DFT results

- NaICl4 (I4/mcm): r2SCAN enthalpy of formation -0.89 eV atom⁻¹
- Nb2Cd3P4 (P-43m): LAK (remark: doubtful: it includes the strain energy of another functional's geometry) enthalpy of formation -0.08 eV atom⁻¹
- ordered InCr3Se2.5S3.5 (Imm2): r2SCAN enthalpy of formation -0.90 eV atom⁻¹
- trigonal K2GeF6: HSE06+D3 enthalpy of formation -2.94 eV atom⁻¹ [experiment: formation enthalpy -2603 kJ/mol (298 K)]
- ScTiFe4Si4 (Pmc21): r2SCAN enthalpy of formation -0.53 eV atom⁻¹
- Rb3TaO8 (I-42m): PBEsol enthalpy of formation -1.52 eV atom⁻¹
- UB2O6 (C2): r2SCAN+rVV10 enthalpy of formation -2.89 eV atom⁻¹ [experiment: UB2O6 (C2/c): formation enthalpy -2543 kJ/mol (298.15 K, reaction calorimetry)]
- LaNb2N4 (C2/m): r2SCAN enthalpy of formation -1.27 eV atom⁻¹
- Cs2CdS2 (Ibam): r2SCAN+rVV10 enthalpy of formation -1.22 eV atom⁻¹
- Fe4CoCuNi2 (P4/mmm), 2:2 superlattice: MACE-MPA-0 (machine-learned potential) enthalpy of formation 0.03 eV atom⁻¹
- K2Sc2SnS6 (P-31m): PBE enthalpy of formation -1.39 eV atom⁻¹
- Lu6YOs3 (P4mm): r2SCAN enthalpy of formation -0.26 eV atom⁻¹
- Ca2TiO4 (P21/c): r2SCAN enthalpy of formation -3.36 eV atom⁻¹
- La3SmAl2 (P21/m): r2SCAN enthalpy of formation -0.30 eV atom⁻¹
- ordered Sc0.5Ga0.5N (P3m1): PBEsol enthalpy of formation -1.13 eV atom⁻¹
- Mg9NiCu8Sn9 (I-4m2): r2SCAN enthalpy of formation -0.20 eV atom⁻¹
- Th2PaPt4 (P-1): r2SCAN enthalpy of formation -1.21 eV atom⁻¹
- SrBi2O3(TeO3) (Cmc21): r2SCAN enthalpy of formation -1.67 eV atom⁻¹
- HfTaC2 (P4/mmm), 1:1 superlattice: PET-OMat-S (machine-learned potential) enthalpy of formation -0.85 eV atom⁻¹
- LaFe5As3 (P21/m): r2SCAN enthalpy of formation -0.36 eV atom⁻¹
- BaSi5PN9 (Pmn21): r2SCAN enthalpy of formation -1.21 eV atom⁻¹
- Ti3Co2NiGe3 (Amm2): SevenNet-0 (machine-learned potential) enthalpy of formation -0.67 eV atom⁻¹
- half-Heusler ZrRhSb: r2SCAN+rVV10 enthalpy of formation -1.13 eV atom⁻¹
- Rb2TeI2Cl4 (P-1): r2SCAN+rVV10 enthalpy of formation -1.30 eV atom⁻¹
- Zn2HgSSe2 (I-4m2): r2SCAN (remark: doubtful: it includes the strain energy of another functional's geometry) enthalpy of formation -0.65 eV atom⁻¹
- 2H-BaMnO3 (P63/mmc): HSE06 enthalpy of formation -2.31 eV atom⁻¹
- TlLaF4 (I41/amd): r2SCAN+rVV10 enthalpy of formation -3.59 eV atom⁻¹
- ordered Cd0.5Hg0.5S (P3m1): PBEsol enthalpy of formation -0.43 eV atom⁻¹
- RbFeO2 (Pna21): r2SCAN+U+rVV10 enthalpy of formation -1.78 eV atom⁻¹
- CaTcO3 (R-3c): r2SCAN enthalpy of formation -2.41 eV atom⁻¹
- La2SeS2 (Pnma): HSE06 enthalpy of formation -2.40 eV atom⁻¹
- K2CrReO6 (Fm-3m): HSE06 enthalpy of formation -1.84 eV atom⁻¹